Calculated properties

compound  symmetry  system  method  remark  result  measured
chalcopyrite CuBS2  -  -  DD-RSH-CAM  -  calculated band gap 3.16 eV  optical gap 3.61 eV (at an unstated temperature, by diffuse reflectance, on a powder)
C13H12N2O  P-1  -  r2SCAN+rVV10 shifted to the HSE06 gap  -  refractive index at 589 nm (at 38° from b) 1.60; refractive index at 589 nm (at 13° from a) 1.92; refractive index at 589 nm (at 39° from c) 2.12  -
Y2Ti2Ge2C  I4/mmm  -  r2SCAN meta-GGA  -  electrons per atom (filled shells, Ge 4p) 3.2; band centre from the Fermi level (filled shells, Ge 4p) -2.60 eV; electrons per atom (filled shells, C 2p) 3.3; band centre from the Fermi level (filled shells, C 2p) -3.50 eV  -
CsMgAgS2  Cmme  +3% biaxial strain in the (010) plane, other dimensions held  HSE06 hybrid DFT  -  lowest optical phonon at the zone centre (negative if imaginary) 14.80 cm⁻¹  -
CuAu-ordered InGaP2  -  interstitial Ga, in the growth that favours it most  r2SCAN with HSE06 band edges  further charges may be stable  formation energy with Fermi level in mid gap 2.95 eV  -
HfZr5Al2  Pbam  -  r2SCAN meta-GGA  -  states at the Fermi level 0.70 per eV per atom  -
BaRhInSn  R3m  -  r2SCAN meta-GGA  -  nearest neighbours (Rh–Sn) 2.73 Å; nearest neighbours (Rh–In) 2.81 Å; nearest neighbours (Ba–Rh) 3.28 Å  -
SrMoO3(SeO3)  P-1  -  r2SCAN meta-GGA  -  energy above hull 0.0 meV/atom; cohesive energy 5.10 eV/atom; density 4.59 g/cm³  -
C11H9BrN2O2  P-1  -  r2SCAN+rVV10  -  mean electron mass 4.70 m_e  -
ZnMo2O4 (110) surface  Fd-3m  top layer 0.5 O (out of MoO2), then ZnMoO2, from the bulk band edges  r2SCAN+U  -  surface electron affinity 3.15 eV  -
Ba2FeNbO6  Fm-3m  -  r2SCAN+U  -  vibrational free energy (50 K) 55 meV/atom; vibrational free energy (100 K) 53 meV/atom; vibrational free energy (200 K) 43 meV/atom; vibrational free energy (298 K) 23 meV/atom; vibrational free energy (600 K) -75 meV/atom; vibrational free energy (1000 K) -261 meV/atom  -
Sc2HBr3  C2/m  -  r2SCAN+rVV10  -  plasma frequency 1.06 eV; rms Fermi velocity 2.07 ×10⁵ m/s; resistivity times mean free path 95.8 ×10⁻¹⁶ Ω m²; lowest plasma frequency 0.27 eV; highest plasma frequency 1.77 eV; resistivity times mean free path along best axis 34.2 ×10⁻¹⁶ Ω m²  -
BaFeF6  R-3m  -  r2SCAN+U  -  energy of formation -2.97 eV/atom  -
C14H40N6O16  P-1  -  r2SCAN+rVV10  -  electrons per atom (filled shells, N 2p) 3.9; band centre from the valence band top (filled shells, N 2p) -7.11 eV  -
Zr2FeRh  Cmmm  -  MACE-MPA-0 (machine-learned potential)  -  energy of formation -0.49 eV/atom  -
Cu3Au-type Pt3Ni  -  +2.25% shear strain between [110] and [001]  GGA-PBEsol  doubtful  spin polarisation near the Fermi level -44.05 %; energy relative to the unstrained cell 2.645 meV/atom  -
K3Pu2O7  Cmc21  -  r2SCAN+U  -  energy of formation -2.55 eV/atom  -
NaScTi15O32  Pmm2  -  B3LYP, of the electrons alone, at long wavelengths  -  refractive index 1.931; birefringence 0.734  -
CuAlSnSe4  I-4  temperature: 300  HSE06 hybrid DFT  -  lattice thermal conductivity along c at 300 K by the Boltzmann equation in HSE06 5.94 W/(m K)  -
YSc3Zn2  Pmc21  -  r2SCAN meta-GGA  -  states at the Fermi level 0.44 per eV per atom  -
silicon-I  -  Ni interstitial adjacent to substitutional N  r2SCAN meta-GGA  the host may rearrange around N_Si–Ni_i(0); the host may rearrange around N_Si–Ni_i(-1)  transition level above valence band (0/-1) 0.30 eV  -
CoGe3  Cmce  -  r2SCAN meta-GGA  -  nearest neighbours (Co–Ge) 2.40 Å; nearest neighbours (Ge–Ge) 2.47 Å  -
Sc4Ir3Al  P4/mmm  -  r2SCAN meta-GGA  -  states at the Fermi level 0.33 per eV per atom  -
barium stannate  R-3  at 20 GPa  r2SCAN meta-GGA  -  volume 13.7 Å³/atom  BaSnO3 (Pm-3m) at ambient pressure: volume 13.87 Å³/atom (diffraction)
CaAl2O(BO3)2  R-3c  -  r2SCAN meta-GGA  -  static permittivity 5.5  -
BaSr4Au2O8  I4/mmm  vacancy on the Au sublattice  r2SCAN with HSE06 band edges  -  zero phonon line (hole capture at charge -1) 1.51 eV  -
CoCu2Al4  Cmmm  -  DFT-LDA  -  density of states within about 0.2 eV of the Fermi level 0.287 states/eV per atom  -
Sc4CoAu  C2/c  -  r2SCAN meta-GGA  -  elastic constant (C44) 26.8 GPa; elastic constant (C55) 36.3 GPa; elastic constant (C66) 8.1 GPa; elastic constant (C15) 5.2 GPa; elastic constant (C25) -1.4 GPa; elastic constant (C35) -17.3 GPa  -
melt-quenched amorphous O-Ga (40 at.% Ga, balance O)  -  vacancy on the O site  HSE06 hybrid DFT  this method failed its lab check; a learned potential made the glass; often metastable  standard deviation over sites of the transition level above valence band (0/-1) 0.19 eV; standard deviation over sites of the transition level above valence band (-1/-2) 0.43 eV; standard deviation over sites of the transition level above valence band (0/-2) 0.15 eV  -
Pd3Pt5  R-3m  -  r2SCAN meta-GGA  -  net moment 0.07 μB/atom  -
Li3N  P6/mmm  -  r2SCAN meta-GGA  -  shear modulus 36.6 GPa; Young's modulus 90.2 GPa; Poisson ratio 0.23; density 1.33 g/cm³; hydrostatic bulk modulus 56.3 GPa; universal anisotropy index 1.9  density 1.27 g/cm³ (hexagonal, 298 K)
orthorhombic barium orthosilicate  -  interstitial Si  HSE06 hybrid DFT  -  zero phonon line (hole capture at charge +1) 3.70 eV; relaxation energy (hole capture at charge +1) 1.64 eV; emission peak if radiative (hole capture at charge +1) 2.06 eV; emission width at 300 K (hole capture at charge +1) 0.77 eV  -